Task: estimate the PBEsol+SOC result for CuFeO<sub>2</sub> (space group P6<sub>3</sub>/mmc, #194) (↑↑ spin arrangement).
Answer: maximum site-projected spin moment 1.007 μ_B and maximum on-site orbital magnetic moment (absolute value) 0.113 μ_B
In experiments on CuFeO2 (R-3m), the ordered moment is 4.4 μB (for Fe, by neutron diffraction).

Q: What does HSE06 hybrid DFT give for SmNbO<sub>4</sub> (space group C2/c, #15)?
A: The maximum site-projected spin moment is 4.901 μ_B.